First-principles data

Sn2PtS5Se, sheet / optB88-vdW / calculated widest gap near the Fermi level 1.607 eV / calculated gap between filled and empty levels 1.607 eV
Ga₅PAsSb₃ (Imm2, no. 44) / LDA (remark: doubtful: it includes the strain energy of another functional's geometry) / energy of formation -0.2 eV/atom
rhombohedral CsGeCl₃ (112̄0) surface (R3m, no. 160), Cl-terminated, with CsGeCl beneath, from the bulk band edges / r²SCAN+rVV10 / surface ionization energy 5.1 eV
MnSb₂O₆ (P3̄1m, no. 162) / r²SCAN+U (remark: without LO-TO splitting) / top optical phonon 657 cm-1
ZnGa₂SiAs₄ (I4̄2m, no. 121) / r2SCAN / rms displacement along one axis at 0 K (Zn) 0.047 Å / rms displacement along one axis at 0 K (Ga) 0.043 Å / rms displacement along one axis at 0 K (Si) 0.048 Å / rms displacement along one axis at 0 K (As) 0.040 Å
MgBeSi₂As₄ (I4̄, no. 82), at 300 K / r2SCAN / frequency below which heat is carried in 100 nm grains (50%) 96 cm-1 / frequency below which heat is carried in 100 nm grains (90%) 145 cm-1
Fe₄Co₃ (I4/mmm, no. 139) / MACE-MPA-0 (machine-learned potential) / volume 12 Å³/atom
SrCaPd₄Sn₂ (P6̄m2, no. 187) / HSE06 / density of states within about 0.4 eV of the Fermi level 0.372 states/eV per atom
CaMg₂As₂(101̄1) (P3̄m1) on a CdSiAs₂(110) (I4̄2d) substrate / r²SCAN+rVV10 with HSE06 band edges / valence offset (film less substrate) 0.11 eV / conduction offset (film less substrate) 0.50 eV
Sr₂FeRhO₆ (Fm3̄m, no. 225) / r²SCAN+U / net moment 0.7 μB/atom
SrZn₂P₂(0001) (P3̄m1)/V₂MoO₈(010) (Cmm2) / r²SCAN+rVV10 / work of separation 0.96 J/m² / shortest distance across 2.04 Å
SnF4 (I41/amd), (112) surface, ending in F over F and Sn, from the bulk band edges / r2SCAN / surface electron affinity 6.6 eV
ZnSnN₂ (Pmc2₁, no. 26) / r²SCAN+rVV10 / net moment 0.0 μB/atom
ZnIn₂GeO₆ (011̄5) surface (R3, no. 146) / r2SCAN (remark: may be polar) / surface energy 1.4 J/m2
NaOsO₃ (Pnma, no. 62) / revPBE / bulk modulus 145 GPa; vs measured: bulk modulus 152 GPa (orthorhombic perovskite, synchrotron XRD compression to 41 GPa)
SrMn₂P₂ (I4/mmm, no. 139) / r2SCAN / Curie Weiss temperature -3390 K
Ti₅Pd (Cmmm, no. 65), +3% uniaxial strain along [100], other dimensions held / MACE-MPA-0 (machine-learned potential) / lowest optical phonon at the zone centre (negative if imaginary) 46.85 cm⁻¹
LaPtAl (Pnma, no. 62) / r2SCAN / mean Bader basin volume (La) 21.6 Å³ / mean Bader basin volume (Pt) 32.5 Å³ / mean Bader basin volume (Al) 11.2 Å³
PbBrCl (R3̄m, no. 166) / r²SCAN+rVV10 / mean electron mass 0.67 m_e
defect chalcopyrite ZnAl₂Te₄ / r²SCAN+rVV10 and r²SCAN (remark: signs depend on the cell's orientation) / piezoelectric stress coefficient (e14) 0.06 C/m² / piezoelectric stress coefficient (e15) 0.02 C/m² / piezoelectric stress coefficient (e31) 0.01 C/m² / piezoelectric stress coefficient (e36) 0.08 C/m²
Chevrel phase NpMo6Se8 (R-3), 237Np Mössbauer spectrum / r2SCAN / isomer shift against NpAl2 (Np) 30 mm/s
Ag2HgGaF6 (C2/m) / r2SCAN / volume 14 Å³/atom
La4Ir2S (C2/m) / r2SCAN / elastic constant (C11) 53.2 GPa / elastic constant (C12) 28.1 GPa / elastic constant (C13) 32.2 GPa / elastic constant (C22) 85.7 GPa / elastic constant (C23) 37.5 GPa / elastic constant (C33) 80.1 GPa
NbRu₃O₈ (C2/m, no. 12) / PBEsol / calculated band gap 0.0 eV
TlCu₂Br₂Cl (Cmcm, no. 63) / r²SCAN+rVV10 / field gradient Vzz (Tl) 8.48 ×10²¹ V/m² / field gradient's asymmetry (Tl) 0.02 / field gradient Vzz (Cu) 2.73 ×10²¹ V/m² / field gradient's asymmetry (Cu) 0.90 / quadrupole coupling size (Cu) 14.5 MHz / highest NQR line (Cu) 8.19 MHz
Sr5Ga3 (I4/mcm) / HSE06 / calculated band gap 0.0 eV
TlCu2MnS4 (I-42m) / r2SCAN / field gradient Vzz (Tl) 0.07 ×10²¹ V/m² / field gradient's asymmetry (Tl) 0.00 / field gradient Vzz (Cu) -0.65 ×10²¹ V/m² / field gradient's asymmetry (Cu) 0.00 / quadrupole coupling size (Cu) 3.48 MHz / highest NQR line (Cu) 1.74 MHz
Y₃Pd₂In₃ (P6̄2m, no. 189), -0.8% biaxial strain in the (0001) plane / r2SCAN / density of states within about 0.2 eV of the Fermi level 0.570 states/eV per atom / energy relative to the unstrained cell 1.342 meV/atom / mean in-plane stress, positive in tension -1.004 GPa
Ag₂Cu₂F₅ (Cm, no. 8) / HSE06 / sizes of the largest moments within atomic spheres (Cu) 0.70 μB
AuBiS₂ (R3̄m, no. 166), -1.5% biaxial strain in the (0001) plane / r2SCAN / lowest optical phonon at the zone centre (negative if imaginary) 40.79 cm⁻¹ / mean electronic relative permittivity 8.853 / long-wavelength refractive index (mean over directions) 2.975
K₄LiPu₃O₁₂ (P1, no. 1) / r²SCAN+U / energy above hull 8 meV/atom / density 5.88 g/cm³
MgSnO₃ (P2₁/m, no. 11), +1.5% biaxial strain in the (001) plane / r²SCAN+D3(BJ) / lowest optical phonon at the zone centre (negative if imaginary) 91.80 cm⁻¹